Simulation summary

We ran r2SCAN + SOC on monoclinic PbZr(PO4)2 (C2/m) and found that its valence-band spin splitting is 0.00 meV, its valence-band spin-splitting strength αv is 0.00 eV Å, its conduction band spin-splitting energy is 0.00 meV and its SOC-induced spin-splitting parameter α (conduction band) is 0.00 eV Å.
When Ba2PdCmO6 (Fm-3m) is calculated with r²SCAN, the Drude plasma energy ħΩ_p is 2.32 eV, the root-mean-square Fermi velocity is 3.37 ×10⁵ m/s, the ρ0λ product is 33.9 ×10⁻¹⁶ Ω m² and the spin polarization P of the electric current is 100 %.
When Ti6ON (P-31c) is calculated with r²SCAN, the volume is 14 Å^3/atom.
When CaPd4Ga8 (I4/mmm) is calculated with r²SCAN, the absorptive part of the interband relative permittivity at 0.5 eV is 74, the absorptive part of the interband relative permittivity at 0.75 eV is 55, the absorptive part of the interband relative permittivity at 1 eV is 41, the absorptive part of the interband relative permittivity at 1.25 eV is 31, the absorptive part of the interband relative permittivity at 1.5 eV is 28 and the absorptive part of the interband relative permittivity at 2 eV is 24.
We ran r2SCAN+rVV10 on a-Se-As-Ag-Ge (23 at.% As, 21 at.% Ag and 9 at.% Ge, balance Se) (remark: a learned potential made the glass; this method failed its lab check; its conductivities tend to be low) and found that its Allen–Feldman (AF) thermal conductivity at T = 300 K is 0.189 W/m-K and its thermal diffusivity κ/(ρc) at 300 K is 0.118 mm²/s.
When tetragonal lanthanum nickel platinum phosphide La2Ni3PtP4 (P-4m2) is calculated with r²SCAN, the unscreened Drude plasma energy is 3.57 eV, the smallest principal Drude plasma energy ħω_p is 2.88 eV, the position of the lowest plasmon resonance is 16.53 eV, the solar-weighted absorptance of an optically thick sample is 48 %, the luminous transmittance T_lum for a 10 nm thin film is 30 % and the bandwidth of hyperbolic dispersion is 0.00 eV.
We ran r2SCAN with HSE06 band edges on Be vacancy in CdBeSe2 (Pna21) (remark: further charges may be stable) and found that its E_ZPL (electron capture, initial charge -1) is 1.57 eV, its lattice relaxation energy for electron capture by the -1 charge state is 0.42 eV, its average phonon energy ⟨ħω⟩ for electron trapping at a defect of charge -1 is 31 meV, its lower bound to the Huang-Rhys S factor for electron capture at a centre in charge state -1 is 13.4, its classical electron capture barrier for charge state -1 is 0.80 eV and its peak photon energy emitted if electron capture by the -1 charge state is radiative is 1.15 eV.
When amorphous zirconium hafnium lutetium oxide (Zr0.54Hf0.38Lu0.08O1.96) is calculated with r2SCAN+rVV10 (remark: a learned potential made the glass), the 300 K min. thermal conductivity (Cahill-Pohl) is 0.99 W/m-K, the high-temperature amorphous limit of thermal conductivity (Cahill–Pohl) is 1.1 W/m-K, the longitudinal acoustic (LA) sound velocity vLA is 5.34 km s⁻¹ and the shear wave velocity is 2.76 km s⁻¹.
We ran PBEsol+DMFT at 600 K, paramagnetic on monoclinic Fe2O(PO4) (C2/c) and found that its maximum instantaneous local moment along a single axis (DMFT) is 4.79 μ_B and its largest PM-state long-lived site magnetic moment along one axis calculated with DMFT is 4.80 μ_B.
When trigonal GeIBr (P3m1) is calculated with r2SCAN+rVV10, the conduction-band effective mass parallel to the ab plane is 0.28 m_0 and the conduction-band effective mass along c is 1.4 m_0.
We ran r2SCAN+rVV10 with HSE06 band edges on a Te monovacancy in hexagonal zinc telluride (ZnTe) (P63mc) (site 2b at 1/3 2/3 0.84, in the growth that favours it most) (remark: further charges may be stable) and found that its formation energy with the Fermi level at midgap is 2.38 eV.
We ran r²SCAN on LiScNiPb (F-43m) and found that its NN Li–Sc separation is 2.76 Å, its NN Ni–Pb separation is 2.76 Å and its NN Sc–Ni separation is 2.76 Å.
When rhombohedral ordered Mg0.5Hg0.25Zn0.25S (R3m) is calculated with MACE-MPA-0 (machine-learned potential), the Hill-averaged shear modulus GH is 20.34 GPa, the isotropic Young's modulus in the Voigt–Reuss–Hill (VRH) scheme is 54.40 GPa, the elastic stiffness constant C11 is 88.32 GPa, the elastic stiffness constant C12 is 42.10 GPa, the elastic stiffness constant C13 is 35.87 GPa and the elastic stiffness constant C33 is 97.16 GPa.
When tetragonal barium titanium nitride BaTiN2 (P4/nmm) is calculated with r²SCAN, the high-frequency dielectric constant ε∞ (r2SCAN) is 7.63.
When the H interstitial in α-NaFeO2-type SrHfN2 (in the growth that favours it most) is calculated with r2SCAN with HSE06 band edges, the formation energy with the Fermi level at midgap is 0.61 eV.
When monoclinic barium bismuth tantalum sulfide Ba2BiTaS6 (C2/m) is calculated with r2SCAN+rVV10 (remark: has imaginary modes), the largest imaginary phonon frequency is -66 1/cm and the ω_max is 421 1/cm.
When hexagonal BaYSi4N7 (P63mc) is calculated with r²SCAN, the conduction-band effective mass parallel to the ab plane is 0.46 m_0 and the conduction-band effective mass along c is 0.65 m_0.
We ran r²SCAN on W on Hf's site in HfZrO4 (Pc) (an ordered alloy) (remark: some electrons of W_Hf(-3) may be the host's own) and found that its metastable ε(−2/−3) − Ev is 4.12 eV.
As measured, C26H17F2NO4 (P-1) at ambient pressure has a volume of 10.11 Å³/atom (173 K, diffraction). When triclinic C26H17F2NO4 (P-1) (at 4 GPa) is calculated with HSE06+D3(BJ) (remark: doubtful: the cell isn't fully relaxed), the volume is 8 Å^3/atom.
We ran r2SCAN+rVV10 shifted to the HSE06 gap on orthorhombic thallium manganese telluride Tl2MnTe2 (Ibam) and found that its calculated absorption threshold measured from the band-gap energy is 0.15 eV, its lowest photon energy with direct absorption coefficient α_dir ≥ 10 μm⁻¹ is 2.09 eV, its absorption coefficient at 589 nm from direct transitions is 10 per μm and its ideal solar cell efficiency for a 0.5 μm thick absorber with direct absorption only is 24.7 %.
When a cubic Mg2Sn(110)/cubic BP(110) heterostructure is calculated with r2SCAN+rVV10 with HSE06 band edges, the valence band lineup (Mg2Sn measured from BP) is 1.24 eV and the conduction band lineup (Mg2Sn measured from BP) is -0.666 eV.
When NaCl-type holmium phosphide is calculated with r²SCAN, the absorptive part of the interband relative permittivity at 0.5 eV is 0.91, the absorptive part of the interband relative permittivity at 0.75 eV is 1.8, the absorptive part of the interband relative permittivity at 1 eV is 9.2, the absorptive part of the interband relative permittivity at 1.25 eV is 11, the absorptive part of the interband relative permittivity at 1.5 eV is 12 and the absorptive part of the interband relative permittivity at 2 eV is 10.
We ran r²SCAN on orthorhombic Mg-Y-Rh compound MgY2Rh2 (Immm) and found that its unit-cell edge length a is 4.215 Å, its cell parameter along the b axis is 5.956 Å, its lattice parameter c is 8.291 Å, its theoretical density is 6.510 g cm⁻³, its mean distance to the closest neighbouring atom is 2.771 Å and its minimum first-shell distance around Rh is 2.653 Å.
When Ni8Pt2Ge (C2/m) is calculated with r²SCAN, the Ni 3d electron count per atom (filled states) is 8.8, the occupied Ni 3d band center relative to the Fermi level is -2.10 eV, the Pt 5d electron count per atom (filled states) is 9.0, the occupied Pt 5d band center relative to the Fermi level is -3.95 eV, the Ge 4s electron count per atom (filled states) is 1.5 and the occupied Ge 4s band center relative to the Fermi level is -10.08 eV.
We ran r2SCAN+rVV10 on Tl2HfCl4F2 (C2/m) and found that its volume is 24 Å^3/atom.
We ran r²SCAN on RhVO4 (Cmcm) and found that its rms displacement of Rh along the a axis at 298 K is 0.056 Å, its Rh rms displacement from equilibrium along b, ⟨u_b²⟩^(1/2), at 298 K is 0.060 Å, its Rh c-axis RMS displacement at 298 K is 0.053 Å, its rms displacement of V along the a axis at 298 K is 0.057 Å, its V rms displacement from equilibrium along b, ⟨u_b²⟩^(1/2), at 298 K is 0.060 Å and its V c-axis RMS displacement at 298 K is 0.068 Å.
We ran r²SCAN on La3NiSiS7 (P1) and found that its maximum sphere-projected spin moment is 1.01 μ_B.
When tetragonal barium magnesium copper arsenide BaMgCuAs2 (I-4m2) is calculated with PBEsol, the softest optical mode frequency at q = 0 (negative if unstable) is 85.86 1/cm.
We ran r2SCAN with HSE06 band edges on a S monovacancy in orthorhombic LaGaOS2 (Pbcm) (site 4d at 0.34 0.51 0.25) (remark: further charges may be stable) and found that its ε(+2/0) − Ev is 1.55 eV and its Ec − ε(+2/0) is 1.48 eV.
We ran HSE06 on C substituting for O in a-In2O3 (mean over sites) (remark: this method missed its lab check; a learned potential made the glass) and found that its Et − EV, vertical transition -2 → -1 is 1.51 eV and its E_CBM − ε_vert(-2→-1) is 0.61 eV.
We ran r²SCAN on monoclinic nickel vanadium sulfide NiV4S8 (C2/m) (remark: In frozen waves, with the same functional and other k-points, the mode nearest to the one at 245i cm⁻¹ lies at 286i, so that frequency is doubtful) and found that its K0 is 65 GPa.
When tetragonal Sc-Au compound ScAu2 (I4/mmm) is calculated with r²SCAN, the theoretical density is 13.27 g cm⁻³, the formation energy with respect to competing phases is -94 meV per atom, the E_coh per atom is 4.50 eV per atom and the electronic DOS g(EF) is 0.34 per eV per atom.